Computed values

GeO$_{2}$ (No. 5), free carriers (electrons) / r2SCAN + spin-orbit coupling / Seebeck coefficient S at T = 300 K and doping concentration 1e+18 cm⁻³ -400 μV K⁻¹ / Seebeck coefficient S at T = 300 K and doping concentration 1e+19 cm⁻³ -210 μV K⁻¹ / Seebeck coefficient S at T = 300 K and doping concentration 1e+20 cm⁻³ -67 μV K⁻¹
SnGa$_{3}$LiP$_{4}$ (No. 160), temperature: 300 / Boltzmann equation in the hybrid HSE06 / orientationally averaged κ$_{ph}$ at T = 300 K from the BTE with HSE06 force constants 13.71 W m-1 K-1 / LTC in the most thermally resistive direction at 300 K from the phonon Boltzmann equation at the HSE06 level 4.01 W m-1 K-1 / κ$_{L}$,max/κ$_{L}$,min at 300 K (HSE06, BTE) 4.62 / average phonon linewidth-to-frequency ratio at 300 K from the Boltzmann transport equation with HSE06 1.18 % / κ$_{C}$/(κ$_{P}$ + κ$_{C}$) at 300 K (phonon BTE, HSE06) 2.91 %
Zn$_{2}$GeSiN$_{4}$ (No. 121), free carriers (electrons) / HSE06 + spin-orbit coupling / Seebeck coefficient S at T = 900 K and doping concentration 1e+18 cm⁻³ -476 μV K⁻¹ / Seebeck coefficient S at T = 900 K and doping concentration 1e+19 cm⁻³ -281 μV K⁻¹ / Seebeck coefficient S at T = 900 K and doping concentration 1e+20 cm⁻³ -113 μV K⁻¹
Na$_{3}$PO$_{3}$Se (No. 161) / DFT (r2SCAN) / basal-plane hole effective mass 15 mₑ / m$_{h}$* along c 2.3 mₑ
orthorhombic Sb$_{2}$O$_{3}$ (No. 56) / DFT (r2SCAN) / bulk modulus 21.7 GPa [lab value: bulk modulus 40 GPa (orthorhombic beta (valentinite), powder, 300 K, synchrotron XRD in diamond anvil cell)]
Cu2NiIrO6 (P1) / r2SCAN+U / principal component of the electric field gradient at the nickel site 2.74 ×10²¹ V/m² / (V$_{xx}$ − V$_{yy}$)/V$_{zz}$ at the Ni site 0.15 / abs(C$_{Q}$) for Ni 10.7 MHz / highest nuclear quadrupole resonance frequency of nickel 5.38 MHz
(10-10)-oriented Pt$_{2}$Ca surface (No. 194), 13.9 Å thin film / hybrid DFT (HSE06) (remark: doubtful: it includes the strain energy of another functional's geometry) / surface formation energy 1.30 J/m²
Li$_{4}$Ge$_{3}$SiO$_{10}$ (No. 1) / DFT (r2SCAN) / O 2p orbital occupancy per atom 5.1 / O 2p-band center vs. VBM (occupied states) -2.03 eV
(100)-oriented Ga$_{2}$Ca$_{2}$Sr surface (No. 139), 14.5 Å thin film / DFT (LDA) (remark: doubtful: it includes the strain energy of another functional's geometry) / surface formation energy 0.60 J/m²
FePd3 (P4/mmm) / PBEsol+SOC / electronic DOS in a window of about ±0.4 eV centered on the Fermi energy 1.049 states/eV per atom / largest local magnetic moment (spin contribution) 3.262 μ_B / largest magnitude of the atomic orbital moment μ$_{L}$ 0.067 μ_B [lab value: FePd3 (Cu3Au type, Pm-3m): ordered moment 2.7 μB (for Fe)]
SnSb4Te7 (P-3m1) / r2SCAN+rVV10 / elastic stiffness constant C$_{11}$ 78.2 GPa / elastic stiffness constant C$_{12}$ 19.6 GPa / elastic stiffness constant C$_{13}$ 21.1 GPa / elastic stiffness constant C$_{33}$ 37.6 GPa / elastic stiffness constant C$_{44}$ 24.9 GPa / elastic stiffness constant C$_{14}$ 12.6 GPa
AgPd$_{4}$Ba$_{2}$Ge$_{3}$ (No. 115) / DFT (r2SCAN) / elastic stiffness constant C$_{11}$ 116 GPa / elastic stiffness constant C$_{12}$ 55.4 GPa / elastic stiffness constant C$_{13}$ 77.3 GPa / elastic stiffness constant C$_{33}$ 106 GPa / elastic stiffness constant C$_{44}$ 29.0 GPa / elastic stiffness constant C$_{66}$ 11.9 GPa
Rh$_{3}$NiTi$_{8}$ (No. 123) / DFT (r2SCAN) / elastic stiffness constant C$_{11}$ 299 GPa / elastic stiffness constant C$_{12}$ 104 GPa / elastic stiffness constant C$_{13}$ 119 GPa / elastic stiffness constant C$_{33}$ 234 GPa / elastic stiffness constant C$_{44}$ 92.1 GPa / elastic stiffness constant C$_{66}$ 75.1 GPa
AuPt$_{5}$Mg$_{6}$ (No. 65) / DFT (r2SCAN) / elastic stiffness constant C$_{44}$ 80.6 GPa / elastic stiffness constant C$_{55}$ 80.7 GPa / elastic stiffness constant C$_{66}$ 73.9 GPa
TlSiS$_{3}$ (No. 162), (0001)-plane biaxial strain: +1% / r2SCAN+D3(BJ) / strain energy per atom 1.850 meV/atom / half-trace of the in-plane stress tensor (compression negative) 1.284 GPa
Ni$_{3}$Nb$_{2}$Mg (No. 123), (001)-plane biaxial strain: -0.8% / DFT (r2SCAN) / electronic DOS in a window of about ±0.2 eV centered on the Fermi energy 0.649 states/eV per atom / strain energy per atom 1.231 meV/atom / half-trace of the in-plane stress tensor (compression negative) -1.908 GPa